Simulation summary

* orthorhombic ZnCoPu₂O₈ (#65): r2SCAN+U energy of formation -2.20 eV per atom
* rhombohedral Mg₂CoCd₃ (#166): MACE-MPA-0 (machine-learned potential) shear modulus (Hill average) 27.14 GPa, Young's modulus (Hill average) 71.34 GPa, elastic constant C11 97.33 GPa, elastic constant C12 49.44 GPa, elastic constant C13 43.90 GPa, elastic constant C33 108.0 GPa
* monoclinic Rh₄NiAgAl₆ (#12): r2SCAN bulk modulus 185 GPa
* rhombohedral Hg₂Zn₂S₃Se (#160): Stillinger-Weber (force field) shear modulus (Hill average) 29.17 GPa, Young's modulus (Hill average) 77.52 GPa, elastic constant C11 115.6 GPa, elastic constant C12 55.63 GPa, elastic constant C13 52.86 GPa, elastic constant C33 126.2 GPa
* cubic AgSeF₆ (#225): r2SCAN bulk modulus 50 GPa
* monoclinic Sr₂ScSbO₆: r2SCAN mean on site force constant (Sr) 105 N/m, mean on site force constant (Sc) 267 N/m, mean on site force constant (Sb) 616 N/m, mean on site force constant (O) 192 N/m
* cubic ScNbFe₄ (#216): r2SCAN reflectance (450 nm) 55 %, reflectance (550 nm) 59 %, reflectance (633 nm) 62 %, reflectance (650 nm) 62 %
* tetragonal ZnBeSe₂ (#122), vanadium-on-Zn substitution: r2SCAN with HSE06 band edges zero phonon line (electron capture at charge +1) 2.14 eV, relaxation energy (electron capture at charge +1) 0.35 eV, mean phonon energy (electron capture at charge +1) 36 meV, lower bound on the Huang Rhys factor (electron capture at charge +1) 9.8, classical barrier to nonradiative capture (electron capture at charge +1) 2.26 eV, emission peak if radiative (electron capture at charge +1) 1.79 eV
* Nb4VN6 (P-31m), double counting: following, bands: r2scan, kelvin: 600: r2SCAN+DMFT at 600 K magnetic ions' share of the states at the poorer edge of the gap by DMFT, taken as 0 if there is no gap or a wide band sets it 0.00 %
* tetragonal Ga₄CO₄ (#82): B1WC calculated band gap 3.40 eV
* C10F8 (P21/c), at 1 GPa: HSE06+D3(BJ) lowest optical phonon at the zone centre (negative if imaginary) 29.60 cm⁻¹
* hexagonal Mn₆Ge₂P (#189), non-spin-polarized: PBEsol volume 11.1 Å³ per atom
* monoclinic CuNiCr₂O₈ (#12), (112) facet, outermost layer O, subsurface 2 O, O and Cr: r2SCAN+U tensile surface stress averaged over directions 1.0 N/m
* HgInAsSe (R3m), As on Se's site: r2SCAN+rVV10 with HSE06 band edges transition level above valence band (0/-1) 0.02 eV, transition level below conduction band (0/-1) 0.18 eV
* monoclinic MnCu₆Au₂ (#12): r2SCAN states at the Fermi level per eV per atom of its element (Mn 3d) 0.37, states at the Fermi level per eV per atom of its element (Cu 3d) 0.10, states at the Fermi level per eV per atom of its element (Au 5d) 0.077
* Mo(110) bonded to rock salt-structured TaN(001): r2SCAN+rVV10 contact angle 83.5 degrees, spacing 2.10 Å
* monoclinic La₂FeSn₂ (#12): r2SCAN largest spin moment within a sphere 2.98 μB
* tetragonal Ti₄CrTc₅ (#123): r2SCAN states at the Fermi level per eV per atom of its element (Ti 3d) 0.45, states at the Fermi level per eV per atom of its element (Cr 3d) 0.63, states at the Fermi level per eV per atom of its element (Tc 4d) 0.80
* alpha-NaFeO2-type KBiSe₂, (10-11) facet, outermost layer a half-occupied layer of Bi, subsurface Se, from the bulk band edges: r2SCAN+rVV10 surface electron affinity 3.24 eV
* rhombohedral Al₂O₃(01-12)/rock-salt NbN(100) stack: r2SCAN+rVV10 (remark: this method missed its lab check) static permittivity of the film along the normal 9.90
* Ba2TbWO6 (Fm-3m): r2SCAN volume 14.9 Å³ per atom
* L12 VPt₃: r2SCAN energy of formation -0.52 eV per atom [measured: VPt3 (I4/mmm): formation enthalpy -110 kJ/mol, or -0.284 eV/atom (direct synthesis calorimetry at 1473 K)]
* Ag3FeF7 (Cm): r2SCAN + SOC spin magnetisation 0.31 T
* monoclinic Sc₅Cu (#12): r2SCAN net moment 0.22 μB per atom